{"formula": "Cs2 K2 Sb2 Zn1", "sg": "R-3m, No. 166", "xc": "DFT (LDA)", "energy of formation [eV/atom]": -0.46}
{"formula": "γ-Mg2GeO4", "case": "under 10 GPa", "xc": "rigid-ion Morse (force field)", "volume [Å³/atom]": 9.8, "observed": "Mg2GeO4 (Fd-3m) at ambient pressure: volume = 10.01 Å³/atom (diffraction)"}
{"formula": "Au1 Ra2", "sg": "Pnnm, No. 58", "xc": "DFT (r2SCAN)", "states at the Fermi level [per eV per atom]": 0.77}
{"formula": "Mn2 S4 Y1", "sg": "P-1, No. 2", "xc": "DFT (r2SCAN)", "energy above hull [meV/atom]": 76, "cohesive energy [eV/atom]": 4.63, "density [g/cm³]": 3.57}